Computed values

Within GGA-PBEsol, cubic lead (Pb) (No. 225) is found to have a mean linear thermal expansion coefficient at 300 K of 23.63 10⁻⁶/K, a mean Grüneisen parameter at 300 K of 2.385, a heat capacity at constant pressure at 300 K of 26.46 J/(mol K) and an entropy at 298.15 K of 62.13 J/(mol K). Measurements on it find a linear thermal expansion coefficient of 29.3 10⁻⁶/K (sheet and pipe), a Grüneisen parameter of 2.74, a heat capacity of 26.9 J/(mol K) (face-centered cubic) and a standard entropy of 15.51 cal/(mol K) (fcc, 298 K).
orthorhombic RbCuO (No. 63) was studied in PET-OMAD, quasi-harmonic to first order, at constant pressure (on a structure that the potential relaxed and DFT didn't), where its heat capacity at constant pressure at 300 K by a learned potential equals 66.6 J/(mol K).
Within GGA-PBEsol, In2AlP3 (I-4m2) is found to have a lowest optical phonon at the zone centre (negative if imaginary) of 63.32 cm⁻¹, a mean linear thermal expansion coefficient at 300 K of 3.930 10⁻⁶/K, a mean Grüneisen parameter at 300 K of 0.556, a heat capacity at constant pressure at 300 K of 132.30 J/(mol K) and an entropy at 298.15 K of 171.54 J/(mol K).
Within GGA-PBEsol, γ-copper(I) iodide (CuI) is found to have a mean linear thermal expansion coefficient at 300 K of 13.18 10⁻⁶/K, a mean Grüneisen parameter at 300 K of 1.292, a heat capacity at constant pressure at 300 K of 49.28 J/(mol K) and an entropy at 298.15 K of 88.70 J/(mol K). When it is measured, the linear thermal expansion coefficient is 19.2 10⁻⁶/K, the heat capacity is 52.6 J/(mol K) (sphalerite) and the standard entropy is 96.7 J/(mol K) (298 K).
ZrTc2 (Fd-3m) was studied in PBEsol, harmonic, where its ratio of the lowest phonon gap's upper edge to its lower (1 if there is no gap) by PBEsol equals 1, its zero-point energy by PBEsol equals 28.3 meV per atom and its vibrational entropy at 298 K by PBEsol equals 104.4 J/(mol K).
cubic Ac2CoGaO6 (No. 225) (element: Ac) was studied in r²SCAN+U, harmonic, where its ratio of the lowest phonon gap's upper edge to its lower (1 if there is no gap) by r2SCAN+U equals 1.02, its zero-point energy by r2SCAN+U equals 58.1 meV per atom, its vibrational entropy at 298 K by r2SCAN+U equals 221 J/(mol K), its harmonic heat capacity at 298 K by r2SCAN+U equals 201 J/(mol K), its frequency of the octahedra's tilt (negative if imaginary) by r2SCAN+U equals 12 cm⁻¹ and its mean frequency of Ac's vibrations by r2SCAN+U equals 106 cm⁻¹.
Within PET-OMAD, by thermodynamic integration, hexagonal Zr5BeSn3 (No. 193) is found to have a melting point by a universal potential of 2142 K, a heat of fusion by a universal potential of 352.8 kJ/mol and a change of volume on melting by a universal potential of 6.7 %.
orthorhombic Y3Ru (No. 62) was studied in PET-MAD, by thermodynamic integration, where its melting point by a universal potential equals 1333 K, its heat of fusion by a universal potential equals 48.4 kJ/mol and its change of volume on melting by a universal potential equals 1.9 %.
Within GGA-PBEsol, In2SbAs (P-4m2) is found to have a mean linear thermal expansion coefficient at 300 K of 5.307 10⁻⁶/K, a mean Grüneisen parameter at 300 K of 0.605, a heat capacity at constant pressure at 300 K of 96.32 J/(mol K) and an entropy at 298.15 K of 168.04 J/(mol K).
Hf6Co16Si7 (Fm-3m) was studied in PET-OMat, by thermodynamic integration, where its melting point by a universal potential equals 1873 K, its heat of fusion by a universal potential equals 960 kJ/mol and its change of volume on melting by a universal potential equals 7.1 %.
Within PET-OMAD-S (machine-learned potential), tetragonal CuAuSn (No. 139) is found to have a lowest optical phonon at the zone centre (negative if imaginary) of 34.36 cm⁻¹, a mean linear thermal expansion coefficient at 300 K of 19.52 10⁻⁶/K, a mean Grüneisen parameter at 300 K of 2.605, a heat capacity at constant pressure at 300 K of 76.32 J/(mol K) and an entropy at 298.15 K of 137.73 J/(mol K).
Within PBEsol, quasi-harmonic to first order, at constant pressure, with the electrons' part, if any, YbAg4 (I4/m) is found to have a heat capacity at constant pressure at 300 K by PBEsol of 131.0 J/(mol K).
tetragonal LiPdH (No. 123) (element: H) was studied in r²SCAN, harmonic, at constant volume, where its harmonic heat capacity at 298 K by r2SCAN equals 51.3 J/(mol K).
LuAgTe2 (P-3m1) was studied in r²SCAN+rVV10, harmonic, where its ratio of the lowest phonon gap's upper edge to its lower (1 if there is no gap) by r2SCAN equals 1, its zero-point energy by r2SCAN equals 16.6 meV per atom and its vibrational entropy at 298 K by r2SCAN equals 194.0 J/(mol K).
trigonal ScGaAlN3 (No. 156) was studied in PET-OMAD-S (machine-learned potential), where its entropy at 298.15 K equals 94.92 J/(mol K).
Li2O (Fm-3m) (at 5 GPa) was studied in GGA-PBEsol, where its lowest optical phonon at the zone centre (negative if imaginary) equals 496.3 cm⁻¹, its mean linear thermal expansion coefficient at 300 K equals 14.74 10⁻⁶/K, its mean Grüneisen parameter at 300 K equals 1.266, its heat capacity at constant pressure at 300 K equals 50.67 J/(mol K) and its entropy at 298.15 K equals 32.88 J/(mol K). In the lab, Li2O (Fm-3m) at ambient pressure shows a linear thermal expansion coefficient of 33.6 10⁻⁶/K (300 to 1280 K, mean linear coefficient) and a heat capacity of 54.15 J/(mol K) (298.89 K, corrected for impurities). In the lab, Li2O (cubic, Fm-3m) at ambient pressure shows a standard entropy of 37.6 J/(mol K) (298.15 K).
trigonal Ga2InP3 (No. 156) was studied in PET-OMAD-S (machine-learned potential), where its lowest optical phonon at the zone centre (negative if imaginary) equals 50.24 cm⁻¹, its mean linear thermal expansion coefficient at 300 K equals 3.942 10⁻⁶/K, its thermal expansion coefficient across the c axis at 300 K equals 3.574 10⁻⁶/K, its thermal expansion coefficient along the c axis at 300 K equals 4.677 10⁻⁶/K, its mean Grüneisen parameter at 300 K equals 0.503 and its heat capacity at constant pressure at 300 K equals 133.74 J/(mol K).
Within GGA-PBEsol, elpasolite cesium sodium yttrium fluoride (Cs2NaYF6) is found to have a lowest optical phonon at the zone centre (negative if imaginary) of 65.22 cm⁻¹, a mean linear thermal expansion coefficient at 300 K of 30.90 10⁻⁶/K, a mean Grüneisen parameter at 300 K of 1.626, a heat capacity at constant pressure at 300 K of 239.5 J/(mol K) and an entropy at 298.15 K of 352.0 J/(mol K).
calcite-type aluminum orthoborate (AlBO3) was studied in GGA-PBEsol, where its lowest optical phonon at the zone centre (negative if imaginary) equals 314.1 cm⁻¹, its mean linear thermal expansion coefficient at 300 K equals 5.427 10⁻⁶/K, its mean Grüneisen parameter at 300 K equals 1.156, its heat capacity at constant pressure at 300 K equals 71.35 J/(mol K) and its entropy at 298.15 K equals 46.960 J/(mol K).
hexagonal SrP (No. 189) was studied in GGA-PBEsol, where its lowest optical phonon at the zone centre (negative if imaginary) equals 104.9 cm⁻¹, its mean linear thermal expansion coefficient at 300 K equals 11.89 10⁻⁶/K, its mean Grüneisen parameter at 300 K equals 1.234, its heat capacity at constant pressure at 300 K equals 47.30 J/(mol K) and its entropy at 298.15 K equals 67.02 J/(mol K).
LiTbTe2 (I41/amd) was studied in PBEsol, harmonic, at constant volume, where its harmonic heat capacity at 298 K by PBEsol equals 96.8 J/(mol K).
Within a learned potential, harmonic, at constant volume, on a structure that the potential relaxed and DFT didn't, tetragonal Ba3Au2 (No. 127) is found to have a harmonic heat capacity at 298 K by a learned potential of 123.5 J/(mol K).
Within PET-OMAD-S (machine-learned potential), tetragonal Ga2SbP (No. 115) is found to have a mean linear thermal expansion coefficient at 300 K of 5.779 10⁻⁶/K, a mean Grüneisen parameter at 300 K of 0.668, a heat capacity at constant pressure at 300 K of 92.40 J/(mol K) and an entropy at 298.15 K of 131.52 J/(mol K).
Within LDA, rock-salt ScS (Fm-3m) is found to have a mean linear thermal expansion coefficient at 300 K of 11.39 10⁻⁶/K, a mean Grüneisen parameter at 300 K of 1.813, a heat capacity at constant pressure at 300 K of 45.80 J/(mol K) and an entropy at 298.15 K of 50.72 J/(mol K).